Compound	Space group	Functional	Remark	Bulk over shear modulus	Longitudinal sound speed [km/s]	Transverse sound speed [km/s]	Mean sound speed [km/s]	Debye temperature [K]	Minimum lattice thermal conductivity [W/(m K)]	experimental value
SrMoO3	No. 123	r2SCAN+U	metallic, and in good metals electrons carry most of the heat	2.04	7.12	3.88	4.33	550	1.5	SrMoO3 (Pm-3m): Debye temperature = 510 K (polycrystal, 89% dense, from elastic constants, ultrasonic pulse-echo sound speeds)
LaSc2Zn9	No. 166	r2SCAN	metallic, and in good metals electrons carry most of the heat	1.79	4.78	2.70	3.00	347	0.85	-
Sr3AgZn	No. 11	r2SCAN	metallic, and in good metals electrons carry most of the heat	2.46	2.92	1.50	1.68	152	0.30	-
Ca4EuO(BO3)3	No. 8	r2SCAN	-	2.46	6.59	3.39	3.79	486	1.4	-
Zn3TeO6	No. 146	r2SCAN	-	3.22	6.08	2.85	3.21	433	1.3	-
ZnAl4As4Se	No. 160	r2SCAN	-	1.76	5.67	3.22	3.58	376	0.84	-
Y3S4	No. 65	r2SCAN	metallic, and in good metals electrons carry most of the heat	1.52	5.72	3.39	3.75	387	0.83	-
Sr2InSbO6	No. 12	r2SCAN	-	2.42	6.15	3.17	3.55	446	1.2	-
SrMgSn	P63mc	r2SCAN	metallic, and in good metals electrons carry most of the heat	1.25	4.17	2.59	2.86	274	0.54	-
La8ZnBi5	No. 82	r2SCAN+rVV10	metallic, and in good metals electrons carry most of the heat	1.99	3.10	1.70	1.89	175	0.35	-
TaPt8	I4/mmm	r2SCAN	metallic, and in good metals electrons carry most of the heat	3.08	4.34	2.07	2.33	278	0.76	-
Cs2NaAlSb2	No. 72	r2SCAN+rVV10	-	2.03	2.75	1.50	1.67	150	0.29	-
P4O6S4	No. 120	r2SCAN+rVV10	-	1.56	2.94	1.73	1.91	214	0.50	-
PdAu4Zn5	P4/mmm	r2SCAN	metallic, and in good metals electrons carry most of the heat	6.43	3.57	1.28	1.45	174	0.55	-
MnNiRhSn	I-4m2	r2SCAN	metallic, and in good metals electrons carry most of the heat	2.81	5.03	2.47	2.77	338	0.93	-
Ca3YPd4	No. 123	r2SCAN	metallic, and in good metals electrons carry most of the heat	2.31	4.10	2.15	2.40	256	0.60	-